First-principles data

When Na2SrNpCl8 (P2/m) is calculated with r2SCAN+rVV10, the magnetic moment is 0.25 μB per atom. When the complex formed by a La dopant on a Hf site and a Ta dopant on a Hf site (La_Hf–Ta_Hf) in ordered Hf0.5Zr0.5O2 (Pc) (chemically ordered alloy) is calculated with HSE06, the net magnetic moment of the defect with charge +1 is 1 μB, the net magnetic moment of the defect with charge 0 is 0 μB and the net magnetic moment of the defect with charge -1 is 1 μB. We ran r²SCAN on Mg6RhIn2 (P-62m) and found that its intraband plasma frequency is 4.77 eV, its rms band velocity at the Fermi level is 8.02 ×10⁵ m/s, its ρ_0λ product is 18.6 ×10⁻¹⁶ Ω m², its smallest principal plasma frequency is 4.57 eV, its largest intraband plasma frequency is 5.14 eV and its electrical resistivity times electron mean free path (ρ·λ) for transport along the best axis is 16.6 ×10⁻¹⁶ Ω m². We ran r²SCAN on scheelite-type SrMoO4 (I41/a) and found that its ΔH_f is -2.77 eV atom⁻¹. Experiment gives it a formation enthalpy of -1549 kJ/mol (298 K, Kubaschewski's thermochemical tables). We ran r²SCAN on Cu3FeCr8Se16 (P-4m2) and found that its magnetic moment is 0.63 μB per atom. We ran HSE06+D3(BJ) on NiTe (R-3m) and found that its lowest optical phonon frequency at Γ (imaginary shown as negative) is 91.70 cm^-1. We ran r2SCAN+rVV10 on Sr2MgP2 (Ibam) and found that its P 3p orbital occupancy per atom is 5.0 and its DOS-weighted average of E − E_VBM over occupied P 3p states is -1.42 eV. We ran r2SCAN+D3(BJ) on Ti3Si4C7 (R3m) (-1% (10-10) biaxial strain) and found that its mean atomic volume is 11.2 Å^3/atom. We ran PBEsol with spin–orbit coupling on TiNiIrZn (I-4m2) and found that its phonon energy at which the cumulative resistivity at 77 K reaches 50% of its total is 12 meV. When Ca2BiSbO6 (R3) is calculated with r²SCAN, the bulk elastic modulus is 122 GPa. We ran r2SCAN+rVV10 on the (001) surface of Mg(ClO4)2·2H2O (C2/m) (O-terminated, with Cl beneath) and found that its outward relaxation of surface O atoms relative to the slab center is -0.22 Å. We ran r²SCAN on Pb substituting for Ge in Cu2GeTe3 (Cc) (1 in 6) and found that its unit-cell parameter a is 7.366 Å, its b-axis length is 12.75 Å, its c-axis length is 7.399 Å, its ⟨d⟩ from the doped site to its 4 NNs is 2.912 Å and its lattice volume change on a per-atom basis is 1.800 %.